formula, symmetry, case, method, remark, result, experimental value
As2Se3(010) (P21/c) covered by CoAl(110) (Pm-3m), -, -, r2SCAN+rVV10, this method failed a lab check: work of separation, interfacial work of separation 1.60 J/m², -
amorphous Al2O3-SiO2-HfO2 (molar ratio 43.9:46:10.1), -, -, r2SCAN+rVV10, a learned potential made the glass, density ρ 3.311 g/cm^3; Young's modulus of elasticity 116.826 GPa; avg. CN of cations 4.427; mean bond length 1.779 Å; ΔE_form -3.135 eV/atom, -
AgHI, "C2/m, monoclinic", -, r2SCAN+rVV10, -, mean atoms-in-molecules (AIM) charge on Ag 0.31 e; mean atoms-in-molecules (AIM) charge on H -0.01 e; mean atoms-in-molecules (AIM) charge on I -0.30 e, -
Cu3Au5, "Cmmm, orthorhombic", -, r2SCAN, -, ε2 at 0.5 eV excluding the intraband (Drude) term 83; ε2 at 0.75 eV excluding the intraband (Drude) term 22; ε2 at 1 eV excluding the intraband (Drude) term 9.3; ε2 at 1.25 eV excluding the intraband (Drude) term 4.9; ε2 at 1.5 eV excluding the intraband (Drude) term 2.9; ε2 at 2 eV excluding the intraband (Drude) term 6.9, -
KV(SO4)2, C2/m, -, r2SCAN+U, -, electric field gradient (EFG) Vzz at potassium nuclei -1.65 ×10²¹ V/m²; (Vxx − Vyy)/Vzz at the K site 0.09; K NQCC (absolute value) 2.41 MHz; maximum potassium nuclear quadrupole resonance (NQR) frequency 1.20 MHz; electric field gradient (EFG) Vzz at vanadium nuclei -7.35 ×10²¹ V/m²; (Vxx − Vyy)/Vzz at the V site 0.90, -
GaAl3N3Sb, "P3m1, trigonal", "nanosheet, 2 layers", LDA, doubtful, density of states within about 0.2 eV of the Fermi energy 0.206 states/eV per atom, -
orthorhombic AIS, -, -, GW (G0W0@r2SCAN), -, QP weight at the VBM 0.75; CBM quasiparticle weight Z 0.79, -
Rb2LiMnCl6, "P-3m1, trigonal", -, r2SCAN+U+rVV10, -, energy above the hull (EAH) 11 meV per atom, -
amorphous Co86Nb14, -, -, r2SCAN, a learned potential made the glass, density ρ 8.915 g/cm^3; average CN 12.547; mean bond length 2.571 Å; ΔE_form 0.085 eV/atom, -
Ca3Zn2In, "P4/mmm, tetragonal", -, r2SCAN, -, real relative permittivity (n² − k²) at 633 nm -4.2; imaginary dielectric function ε2(633 nm) 11, -
Gd2Ti2O5Te2, "I4/mmm, tetragonal", -, r2SCAN+rVV10, -, n(Gd 5d) per atom summed over filled states 1.7; DOS-weighted average of E − EF over occupied Gd 5d states -3.86 eV; n(Gd 4f) per atom summed over filled states 7.1; DOS-weighted average of E − EF over occupied Gd 4f states -4.78 eV; n(Ti 3d) per atom summed over filled states 2.0; DOS-weighted average of E − EF over occupied Ti 3d states -5.91 eV, -
CoSn, "P63/mmc, hexagonal", -, r2SCAN, -, magnitude of the Co spin magnetic moment with spin-orbit coupling 1.35 μ_B, -
"a-ZrO2 with a crystalline MoNbN2 metal gate, with 4.5 O/nm² at the interface", -, -, r2SCAN with HSE06 band edges, a learned potential made the glass; doubtful, hole Schottky barrier 3.127 eV, -
sodium nitrite (NaNO2), "Imm2, orthorhombic", -, optB86b-vdW, without LO-TO splitting, highest-frequency Γ mode without LO–TO splitting 1309 1/cm, "highest zone-centre phonon = 1320 cm⁻¹ (ferroelectric, 298 K, nu1 internal mode, A1; only TO frequencies listed)"
1T-tin(IV) selenide, -, "temperature: 300, bands: hse06, doping: 19", "Boltzmann transport with scattering in proportion to the density of states (r2SCAN's bands fitted to HSE06's, with spin-orbit coupling)", -, "thermopower at n = 10¹⁹ cm⁻³ and T = 300 K with a scattering rate proportional to the density of states -250 μV K⁻¹; S (p = 10¹⁹ cm⁻³, T = 300 K, 1/τ ∝ DOS) 388 μV K⁻¹", -
TiTa2VC3, R3m, "neutral V-on-Ta antisite (site 2 of 2), 28-atom cell, from the pure elements", HSE06, doubtful: it includes the strain energy of another functional's geometry, defect formation enthalpy ΔHf 0.60 eV, -
Ba3HfF10, "Cmcm, orthorhombic", substitutional aluminum impurity at the hafnium site (Al_Hf), HSE06, further charges may be stable, (0/-1) charge transition level above the VBM 2.12 eV; (0/-1) charge transition level below the CBM 6.83 eV, -
SnGe (0001), "P63/mmc, hexagonal", "14.1 Å film, hydrogen-capped", PBEsol, -, density of states within about 0.2 eV of the Fermi energy 0.026 states/eV per atom; surface energy γ relative to the bulk crystal and gas-phase H2 0.416 J/m², -
CaTiF6, R-3, -, r2SCAN, -, theoretical largest energy gap near the Fermi level 5.626 eV; theoretical ε(lowest unoccupied) − ε(highest occupied) 5.626 eV, -
Na2InNiF8, P2/m, -, HSE06, -, net spin moment 0.08 μB/atom, -
silicon diselenide (SiSe2), "Ibam, orthorhombic", at 2 GPa, r2SCAN+D3(BJ), without LO-TO splitting, highest-frequency Γ mode without LO–TO splitting 512 1/cm, "SiSe2 (bulk chain structure of edge-sharing tetrahedra, Ibam) at ambient pressure: highest zone-centre phonon = 515 cm⁻¹ (Raman)"
fluorite cerium dioxide, -, scandium–vacancy defect pair (Sc_Ce–v_O), HSE06, a lower state of Sc_Ce–v_O(0) may be missing; shallow levels aren't counted, lowest stable charge state 0 e, -
Ti2VO4, "C2/m, monoclinic", -, r2SCAN+U, -, density ρ 4.47 g/cm^3; energy above the convex hull of competing phases 37 meV per atom, -
Sr6MnN5, "P63/mcm, hexagonal", at 300 K, r2SCAN, -, median MFP of heat-carrying phonons 22 nm; median speed of heat-carrying phonons 2.6 km/s; thermal-conductivity-weighted median phonon lifetime 8.8 ps, -